Simulation summary

trigonal AgScSe2(10-14) with an orthorhombic Ca2Sn(001) overlayer by r²SCAN+rVV10 => interfacial work of separation 1.36 J/m², shortest distance across the interface 2.78 Å, interface dipole Δ -1.27 eV
CaLa2ScSe4 in P2/m by r²SCAN+rVV10 => stiffness coefficient c44 59.8 GPa, stiffness coefficient c55 59.9 GPa, stiffness coefficient c66 41.6 GPa, stiffness coefficient c15 -24.1 GPa, stiffness coefficient c25 25.4 GPa, stiffness coefficient c35 -1.1 GPa
NiVO4 in C2/m, at 600 K by r²SCAN+U => frequency below which phonons contribute 50% of κL 78 cm-1, frequency below which phonons contribute 90% of κL 294 cm-1
ordered In0.6Ga0.2Al0.2As in R3m, with the lattice vectors of In3GaAlP5 by HSE06 => calculated energy gap 1.04 eV
α-ruthenocene (C10H10Ru), applied [100]–[001] shear of +1.5% by TASK (remark: doubtful) => mh* (harmonic average over directions) 6.163 mₑ
RbOH in P2_1/m by r²SCAN => formation enthalpy -1.39 eV per atom [experimental value: formation enthalpy = -418.2 kJ/mol, or -1.445 eV/atom (298.15 K)]
benitoite-type KMgP3O9 by r²SCAN => largest electro-optic tensor element rij 0.19 pm/V, largest product of the cubed refractive index and the Pockels coefficient 0.69 pm/V, max. EO figure of merit n³r/εr (εr parallel to the field) 0.13 pm/V
BiGaO3 in Pcca by r²SCAN => modulus of rigidity (G) 44 GPa, modulus of elasticity 114 GPa
rock-salt PbTe in Fm-3m, O on Te's site by r²SCAN+rVV10 with HSE06 band edges => full width at half maximum of the emission band at 300 K for hole capture at charge -2 0.34 eV
ordered Mg0.625Zn0.375 in P6_3/mcm by r²SCAN => calculated density 3.44 g cm⁻³
CsPuSnCl6 in C2 by r²SCAN+rVV10 shifted to the HSE06 gap => RI (λ = 589 nm, ⊥ ab plane) 1.68, a-axis refractive index at 589 nm 1.71, refractive index along the b axis at 589 nm 1.74
Sc6Ag5Sn in Immm by r²SCAN => CIELAB lightness L* 69, a* coordinate in CIELAB color space 4, b* 0.00, C* (CIELAB color) 4
Mn2MoTc2F15 in Cc by r²SCAN+U => site magnetic moment (max.) 4.12 Bohr magnetons, μ0M 0.00 T, energy change from FM to the most stable non-FM ordering -43 meV per magnetic atom
Ru2Ag in R32 by PBEsol => cell volume per atom 14.3 A^3/atom
tetragonal AlInAs2(100) [zincblende (110)] with a cubic V(110) overlayer by r²SCAN+rVV10 (remark: this method failed a lab check: work of separation) => interfacial work of separation 2.96 J/m²
cubic RbF(100)/cubic NaCl(100) junction, fit 2 by r²SCAN+rVV10 with HSE06 band edges => valence band offset ΔEv (positive if lower in NaCl) -0.711 eV, conduction band offset ΔEc (positive if lower in NaCl) 0.346 eV
ordered Hg0.5Zn0.5Te in Pmn2_1 by HSE06 => calculated Eg (direct) 0.94 eV, calculated band gap with SOC 0.68 eV, calculated min. direct gap (incl. SOC) 0.68 eV
C15 ScAl2 by r²SCAN => critical temperature for superconductivity with Coulomb parameter μ* = 0.10 0.00 K, critical temperature for superconductivity with Coulomb parameter μ* = 0.16 0.00 K
ScTaPd14 in P4/mmm by r²SCAN => reflectivity for light of wavelength 450 nm 59 %, reflectivity for light of wavelength 550 nm 62 %, reflectivity for light of wavelength 633 nm 63 %, reflectivity for light of wavelength 650 nm 62 %
RhVS4 in Pca21 by r²SCAN+rVV10 => magnetization M 0.00 μB/atom
cubic SnTe(100) with a tetragonal Cu2HgSiTe4(001) overlayer by r²SCAN+rVV10 => interfacial work of separation 0.495 J/m², shortest distance across the interface 2.63 Å, interface dipole Δ 0.180 eV
CaPbI4 in C2/m by r²SCAN+rVV10 => calculated Eg (direct) 3.19 eV, calculated band gap with SOC 2.34 eV
NdCo3P2 in Pmmn by r²SCAN => calculated density 7.76 g cm⁻³
GdB2 in P6/mmm by r²SCAN => reflectivity for light of wavelength 450 nm 38 %, reflectivity for light of wavelength 550 nm 36 %, reflectivity for light of wavelength 633 nm 38 %, reflectivity for light of wavelength 650 nm 38 %
ordered Hf0.5Zr0.5O2 in P-4m2, hafnium self-interstitial (Hf_i), optimal growth conditions for forming the defect by r²SCAN with HSE06 band edges (remark: further charges may be stable) => energy of formation for net charge +4 with the electron chemical potential at the VBM -11.89 eV, energy of formation for net charge +2 with the electron chemical potential at the VBM -4.57 eV
MgCu2Zn in P4/mmm by r²SCAN => position of the reflectivity dip 560 nm, reflectivity at the dip 41 %
Sr3Sn2VO9 in C2/m by r²SCAN+U => formation energy relative to the convex hull 50 meV atom⁻¹, calculated density 6.03 g cm⁻³, formation energy E_f calculated with spin–orbit coupling (SOC) -2.655 eV per atom
ordered V3Sn0.75Si0.25 in Pmmm by r²SCAN => N(EF) including spin-orbit coupling 0.87 per eV per atom
C12H10MnN4O10 in C2/c by r²SCAN+rVV10 => ratio of bulk to shear moduli (K/G) 1.90, longitudinal elastic wave velocity (vl) 4.75 km/s, shear sound velocity 2.64 km/s, mean sound speed 2.94 km/s, T_Debye 417 K, minimum lattice contribution to the thermal conductivity 1.3 W/mK
Ca2(Se2O5)(SeO3) in P-1 by a hybrid's calculation of manganese's light (HSE06 ΔSCF on r²SCAN+U's structure, scaled to measurement) => Mn²⁺ emission energy 2.027 eV
Ca3AlO in Pm-3m by r²SCAN => interband part of Im ε(ω) at a photon energy of 3 eV 11, interband part of Im ε(ω) at a photon energy of 5 eV 3.1
Cu2ZnGeTe2S2 in C2 by r²SCAN with spin–orbit coupling (remark: The undoped crystal's own electrons and holes change the coefficient by 10 μV/K or more up to 10¹⁹ per cm³ at 600 K and up to 10²⁰ at 900 K, and the second set's often at heavier doping and lower temperature too. Those values, of which some even have their sign reversed, hang on the gap, and on giving electrons and holes the same relaxation time. r2SCAN usually makes a gap too narrow. HSE06 gives these bands a gap of 0.93 eV) => largest principal value of the undoped σ/τ tensor at 300 K 0.0026 ×10¹⁸ per Ω m s, largest principal value of the undoped σ/τ tensor at 600 K 0.21 ×10¹⁸ per Ω m s, largest principal value of the undoped σ/τ tensor at 900 K 1.3 ×10¹⁸ per Ω m s, σ/τ (no doping, second principal direction, T = 300 K) 0.0025 ×10¹⁸ per Ω m s, σ/τ (no doping, second principal direction, T = 600 K) 0.21 ×10¹⁸ per Ω m s, σ/τ (no doping, second principal direction, T = 900 K) 1.2 ×10¹⁸ per Ω m s